Q: What does r2SCAN, from the optical spectrum give for BaPd2Al2 (space group I4/mmm)?
A: The conduction-electron plasma energy is 5.34 eV.

Q: What does r2SCAN+U ΔSCF, scaled to measurement give for SrBeF4 (strontium beryllium fluoride) (space group P21/c)?
A: The predicted lowest 4f → 5d excitation energy of Eu²⁺ is 3.63 eV.

Q: What does optB88-vdW give for Pd2CuAu intermetallic (space group P3m1)?
A: The average volume per atom is 15.3 Å3/atom.

Q: What does r2SCAN+rVV10 give for Sr2Au3Zn intermetallic (space group Pmm2)?
A: The total magnetic moment per atom is 0.00 Bohr magnetons per atom.

Q: What does PBE give for rutile SnO2 (space group P42/mnm)?
A: The average volume per atom is 12.6 Å3/atom.
Measurements on SnO2 (P42/mnm) find a volume of 11.92 Å³/atom (diffraction).

Q: What does GFN1-xTB (tight binding) give for Ti (space group Fm-3m) (-0.8% biaxial strain in the (111) plane)?
A: The average volume per atom is 18.2 Å3/atom.
In experiments on unstrained Ti (P63/mmc), the volume is 17.66 Å³/atom (diffraction).

Q: What does r2SCAN give for TiReSi (titanium rhenium silicide) (space group P-62m)?
A: The volumetric mass density is 10.17 g/cm^3, the decomposition energy (negative if stable) is -223 meV per atom, the cohesive energy per atom is 6.42 eV atom⁻¹ and the density of states at the Fermi level is 0.21 per eV per atom.

Q: What does r2SCAN give for Mg2CaAsN (space group P4/mmm)?
A: The E_f is -1.00 eV atom⁻¹.

Task: estimate the G0W0 from r2SCAN (with r2SCAN's spin-orbit coupling added) result for Cs2C2 (cesium carbide) (space group Immm).
Answer: calculated lowest direct energy gap at the G0W0 level including spin–orbit interaction 5.02 eV and calculated difference between the direct and fundamental band gaps (G0W0+SOC) 0.00 eV

Task: estimate the r2SCAN result for Sr(HF)2(HF2)F (space group P1).
Answer: electronic dielectric permittivity εel (r2SCAN meta-GGA) 1.90

Task: estimate the PBEsol result for Nb2CP (space group P63/mmc).
Answer: N(E) within ~0.4 eV of EF 0.337 states/eV per atom

Task: estimate the PBE result for B1 ScAs.
Answer: Poisson's ratio νH in the Hill approximation 0.240, longitudinal sound speed in the polycrystalline material 5.724 km s⁻¹, S-wave velocity of the polycrystalline material 3.347 km s⁻¹ and Debye temperature ΘD from the average sound velocity 403.1 K